DFT results

Formula & Symmetry & Case & Theory & Remark & Result & experiment \\
\hline
Ba2OI2 & Ibam & - & r2SCAN+rVV10 & - & incompressibility 28 GPa & - \\
Zn₂PbCs₂S₄ & C2/m, #12 & (010) face, 8.1 Å film & r²SCAN & - & surface IP 4.27 eV & - \\
OsSbSe & P2₁/c, #14 & V_{Sb}, in the growth that favours it most & r2SCAN with HSE06 band edges & - & E_f(q = -1, E_F = E_VBM) 4.35 eV; E_f(q = -2, E_F = E_VBM) 5.53 eV; E_f(q = -3, E_F = E_VBM) 6.99 eV & - \\
SeO₄ & C2/c, #15 & - & rev-vdW-DF2 & not the ground state & largest single-site spin moment (m_max) 0.458 Bohr magnetons & - \\
Zn₃Au₄MgY₂ & P4̄m2, #115 & - & r²SCAN & - & EFG tensor eigenvalue V_zz for Y 4.52 ×10²¹ V/m²; yttrium electric field gradient (EFG) asymmetry parameter 0.23; EFG tensor eigenvalue V_zz for Mg -1.00 ×10²¹ V/m²; magnesium electric field gradient (EFG) asymmetry parameter 0.00; magnitude of e²qQ/h at the Mg site 4.80 MHz; highest Mg NQR frequency 1.44 MHz & - \\
Ni₃ZnB₄O₁₀ & P1, #1 & - & r2SCAN+U shifted to the HSE06 gap & - & n_∞ 1.78; ion-clamped dielectric constant 3.16; refractive index at 589 nm 1.80; double refraction at long wavelengths 0.088; Δn(589 nm) 0.094; Abbe number 53 & - \\
HfAg & Pmma & - & r²SCAN & - & D_calc 12.36 g/cc; mean NN distance 2.927 Å; lattice parameter a 4.954 Å; unit-cell parameter c 5.187 Å; Ag-site bond length averaged over the 12 nearest neighbours 3.006 Å & - \\
spinel Al₂MgS₄ & - & - & r2SCAN+rVV10 & - & D_calc 2.62 g/cc; ΔE vs. competing phases 16 meV/atom; energy of cohesion 4.48 eV atom⁻¹ & - \\
Sb₄Te₂Se & R3̄m, #166 & - & r2SCAN+D4, with independent particles & - & film extinction coefficient at 193 nm 1.43; 193 nm refractive index (RI) of the film 0.91 & - \\
VTi₂O₄ & Cc, #9 & - & HSE & - & maximum on-site magnetic moment 2.14 Bohr magnetons; magnetization 0.00 T; magnetic energy difference ΔE = E_other − E_FM (lowest-energy other order) -10 meV per magnetic atom & - \\
CuAsTe & C2/m & - & r²SCAN & - & EFG tensor eigenvalue V_zz for Cu 4.13 ×10²¹ V/m²; copper electric field gradient (EFG) asymmetry parameter 0.02; magnitude of e²qQ/h at the Cu site 22.0 MHz; highest Cu NQR frequency 11.0 MHz; EFG tensor eigenvalue V_zz for As 10.4 ×10²¹ V/m²; arsenic electric field gradient (EFG) asymmetry parameter 0.17 & - \\
TiNbMnRh & P4mm & - & r²SCAN & - & site-averaged Mn spin moment (incl. induced contributions) 2.16 Bohr magnetons & - \\
V₂O₅ & P4₂/mbc, #135 & - & HSE & - & calculated electronic band gap 2.74 eV & V2O5 (orthorhombic layered (Pmmn)): optical gap 2.3 eV (single crystal, 300 K, transmission EELS) \\
HfHo₃Na₃S₈ & R3̄m, #166 & - & r²SCAN & - & volume 23.3 Å^3/atom & - \\
Sr2FeCrAsO3 & P4/nmm & at 600 K & r²SCAN & - & v_median of heat carriers along the axis of smallest κ 2.2 km s⁻¹; median relaxation time τ of the heat carriers in the most thermally resistive direction 14 ps & - \\
CsInSbTe & P-1 & - & r2SCAN+rVV10 & - & D_calc 5.02 g/cc; energy of cohesion 2.86 eV atom⁻¹ & - \\
ordered Ta₀.₂₅Nb₀.₇₅Mn & P4/mmm, #123 & - & r²SCAN & - & elastic constant C11 467 GPa; elastic constant C12 123 GPa; elastic constant C13 123 GPa; elastic constant C33 469 GPa; elastic constant C44 82.7 GPa; elastic constant C66 83.6 GPa & - \\
BeK₄O₃ & P1̄, #2 & - & HSE & - & calculated lowest direct bandgap 3.52 eV; calculated fundamental gap including spin–orbit effects 3.49 eV & - \\
ScYGe & I4/mmm, #139 & - & r²SCAN & - & local magnetic moment on Y 0.21 Bohr magnetons; local magnetic moment on Sc 0.25 Bohr magnetons; local magnetic moment on Ge -0.05 Bohr magnetons & - \\
KGaO2 & P63/mmc & - & r2SCAN+D3(BJ)-ATM & - & frequency of the lowest Γ-point optical mode (negative values denote imaginary frequencies) 70.16 cm^-1; average ε_∞ 3.479; orientationally averaged refractive index in the long-wavelength limit 1.865; linear birefringence (e-ray index minus o-ray index) -0.096 & - \\
ZnGeO3 & C2/c & at 600 K & r²SCAN & - & size of cubic forces relative to harmonic forces in per cent for classical thermal motion 21; four-phonon share of heat-carrying phonon scattering in per cent 21; percentage of κ_lat carried by phonon coherences 29 & - \\
Sr3Ca5Te8 & R-3m & - & r2SCAN+rVV10 & - & EFG tensor eigenvalue V_zz for Sr -0.28 ×10²¹ V/m²; strontium electric field gradient (EFG) asymmetry parameter 0.83; magnitude of e²qQ/h at the Sr site 2.08 MHz; highest Sr NQR frequency 0.327 MHz & - \\
Sc₂YSe & Cmcm, #63 & - & r²SCAN & - & density of states at the Fermi level 0.64 per eV per atom & - \\
15R-ZnS & - & - & HSE & - & calculated electronic band gap 3.40 eV & ZnS (sphalerite, F-43m): band gap 3.6 eV (at Γ) \\